Simulation summary

Calculations on BeMnO2 [I-42d] with r2SCAN yield a calculated band gap of 2.39 eV.
With r2SCAN, we obtain for Na4AsH [I41/a] a calculated band gap of 1.41 eV.
Calculations on ZnSe (biaxially strained by +2% in the (001) plane, cell otherwise fixed) with HSE06@PBE yield a calculated band gap of 2.15 eV. Experimentally, unstrained ZnSe (F-43m) has a band gap of 2.58 eV (298 K).
With HSE06@PBE, we obtain for HfAl2CaO6 [R32] (10 GPa) a calculated band gap of 5.99 eV.
Calculations on AlScNAs [P3m1] with HSE06 yield a calculated band gap of 1.62 eV.
Calculations on TaNb2C3 [P-3m1] with r2SCAN yield a calculated band gap of 0.00 eV.
Calculations on Os3YNdSi3 [P4/nmm] with r2SCAN (remark: 4f levels left out) yield a calculated band gap of 0.00 eV.
Calculations on CdCsBr3 [P63/mmc] with HSE06@PBE yield a calculated band gap of 4.02 eV. In the lab, it shows an optical gap of 4.1 eV (experimental value quoted from earlier work).
With HSE06, we obtain for BiOBr [Pnma] a calculated band gap of 3.62 eV. Measurements on BiOBr (P4/nmm) find a band gap of 2.75 eV (indirect).
Calculations on ordered Ga0.4Al0.6Sb [Cm] with GLLB-SC yield a calculated band gap of 1.24 eV.
With PBE, we obtain for Ge3C [P3m1] (shear strain of +3.38% between the [11-20] and [1-100] directions) a calculated band gap of 0.00 eV.
With r2SCAN, we obtain for Rh2TaB2 [Cc] a calculated band gap of 0.00 eV.
Calculations on Hg2Sb3Br [C2/c] (start: r²SCAN) with GW (G0W0@r²SCAN) yield a calculated band gap of 1.28 eV.
With PBE0@PBE, we obtain for NbNaS2 [P63/mmc] (under uniaxial strain of -1.5% in the [0001] direction) a calculated band gap of 1.66 eV.
With HSE06+D3(BJ), we obtain for CdSn5O6 [Cm] (+1.5% uniaxial strain along [100]) a calculated band gap of 0.90 eV.
With HSE06@PBE, we obtain for AlCaSiH [P3m1] a calculated band gap of 0.78 eV.